Calculations on triclinic CH7Al3O [P-1] with LDA yield an electron effective mass m* of 1.53 m_e. Calculations on Pa3Be2Si4 [C2/m] with r2SCAN yield an avg. Im ε_inter for λ from 800 to 2500 nm of 42. With r2SCAN, we obtain for tetragonal Ga2CoFe [I4/mmm] a C11 of 279 GPa, a C12 of 84.1 GPa, a C13 of 125 GPa, a C33 of 185 GPa, a C44 of 89.5 GPa and a C66 of 84.7 GPa. Calculations on tetragonal InCuSiSe4 [I-4] with r2SCAN+rVV10 yield a modulus of rigidity of 20.9 GPa, an elastic modulus of 53.8 GPa, a Poisson's ratio ν of 0.29, a mass density of 5.03 g/cm^3, a bulk modulus B of 42.0 GPa and a universal anisotropic index of 1.3. Calculations on C7H3OClF2 [P-1] with r2SCAN+rVV10 yield a band gap pressure coefficient of -155 meV/GPa, a calculated bandgap volume deformation potential α_V of 1.89 eV, a calculated volume deformation potential of the minimum direct band gap of 1.90 eV and a bulk modulus B of 12.2 GPa. With r2SCAN, we obtain for monoclinic TaB3 [C2/m] a volume-specific absorption cross-section σ_abs/V of a small sphere in H₂O (400–700 nm) of 16 μm²/μm³ and a volume-specific absorption cross-section σ_abs/V of a small sphere in H₂O (700–1350 nm) of 4.9 μm²/μm³. In the lab, unstrained AlN (Fm-3m) shows a = 4.045 Å (powder). In the lab, unstrained AlN (P63mc) shows a density of 3.257 g/cm³. With r2SCAN, we obtain for rock-salt AlN ((111) in-plane biaxial strain of -1%) a unit-cell parameter a of 4.009 Å, a mass density of 4.226 g/cm^3, a ⟨d_NN⟩ of 2.004 Å, a shortest center-to-vertex distance in the Al coordination polyhedron of 2.004 Å, a maximum first-shell Al–neighbour separation r_max of 2.004 Å and an out-of-plane strain normal to (111) of 0.144 %. With r2SCAN+rVV10 with HSE06 band edges, we obtain for the 2D heterostructure YOI/WS2 a CBO (YOI − WS2) of 1.41 eV. Calculations on the V(Bi) defect in trigonal Bi2Ge2Se5 [P-3m1] (in the growth limit that most favours this defect) with r2SCAN+rVV10 with HSE06 band edges (remark: By its imaginary polar vibration the perfect crystal would distort at 0 K, and these numbers are for the undistorted form) yield an E_form (E_F at midgap) of -0.06 eV. Calculations on orthorhombic NiLaO3 [Imma] with PBEsol+DMFT yield a maximum long-time d-shell magnetic moment in the paramagnetic phase of 0.573 μB and a largest unscreened (instantaneous) d-shell local moment of 1.356 μB. Calculations on the Al(Ge) defect in wurtzite-derived MgGeN2 with r2SCAN with HSE06 band edges (remark: further charges may be stable) yield a 300 K emission peak width (FWHM) for capture of a CBM electron by the 0 charge state of 0.50 eV. Calculations on Ag2GaBSe4 [I-4] with r2SCAN (remark: signs depend on the cell's orientation) yield a nonlinear optical coefficient d14 of 34.1 pm/V and a nonlinear optical coefficient d31 of -33.8 pm/V. In experiments on CrAs (Pnma), the volume is 15.57 Å³/atom (diffraction). Calculations on hexagonal CrAs [P63/mmc] with r2SCAN+rVV10 yield a volume of 16.5 A^3/atom. Calculations on the S(Zn) defect in 8H-ZnS [P63mc] (2b site (1/3, 2/3, 0.75)) with r2SCAN with HSE06 band edges yield an emission FWHM at 300 K for hole capture in charge state -1 of 0.54 eV. With r2SCAN, we obtain for the L12 In3U(110) surface (terminated by a half-occupied layer of In, with UIn beneath) an on-site magnetic moment μ of the outermost U atoms of 2.76 μB. With r2SCAN+rVV10, we obtain for NiMnSe4 [P2/m] a Ni 3d PDOS at E_F (states/eV/Ni atom) of 0.46, a Mn 3d PDOS at E_F (states/eV/Mn atom) of 0.11 and a Se 4p PDOS at E_F (states/eV/Se atom) of 0.34. With r2SCAN, we obtain for orthorhombic AlZn2Cu7 [Cmmm] a r2SCAN electron-phonon resistivity at 300 K in the lowest-resistivity direction, including any SOC correction of 3.71 uOhm cm. Calculations on orthorhombic CrBa2S3 [Pnma] with r2SCAN+rVV10 yield a ħω_p of 1.15 eV, an rms electron group velocity at E_F of 1.75 ×10⁵ m/s, a ρλ of 75.4 ×10⁻¹⁶ Ω m², a minimum plasma frequency of 0.15 eV, a maximum Drude plasma frequency of 1.91 eV and a product of resistivity and electron mean free path along the most favourable axis of 28.2 ×10⁻¹⁶ Ω m². With r2SCAN+SOC, we obtain for the Mn(Ti) defect in tetragonal In2ZnTi [P4/mmm] (25% Mn doping) a near-Fermi-level density of states (DOS, window half-width ≈ 0.4 eV) of 0.401 states/eV per atom, a total magnetic moment per cell of 4.698 μB, a maximum spin magnetic moment on a single atom of 3.922 μB and a maximum absolute local orbital moment of 0.024 μB. Calculations on tetragonal Al5Cu2Ta [I4/mmm] (P = 6 GPa) with PET-OMAD-S (machine-learned potential) yield a polycrystalline shear modulus in the Voigt-Reuss-Hill approximation of 63.43 GPa, an aggregate Young's modulus Y (VRH) of 166.5 GPa, a C11 of 234.1 GPa, a C12 of 87.33 GPa, a C13 of 130.1 GPa and a C33 of 169.4 GPa. With r2SCAN+rVV10, we obtain for rhombohedral ordered CaLaTe0.5Se1.5 [R-3m] a minimum plasma energy over polarizations of 3.19 eV, a middle principal plasma frequency normalised by the highest of 1, an integrated solar absorptance A_sol of an optically flat surface of 64 %, a visible light transmittance of a film 200 nm thick of 10 %, a plasmonic figure of merit −ε′/ε″ at 555 nm of 0.00 and a reflectance (555 nm) of 10 %. With r2SCAN, we obtain for orthorhombic ZnRuNiTi [Pmmm] an enthalpy of formation of -0.47 eV atom⁻¹. With r2SCAN+rVV10, we obtain for BCaOx glass (B:Ca = 67:33) (remark: a learned potential made the glass) an ε_∞ of 2.64 and a relative permittivity ε_r (static) of 7.81. With r2SCAN, we obtain for La3Co2Ge4 [C2/m] a C11 of 123 GPa, a C12 of 63.1 GPa, a C13 of 41.3 GPa, a C22 of 145 GPa, a C23 of 18.5 GPa and a C33 of 154 GPa.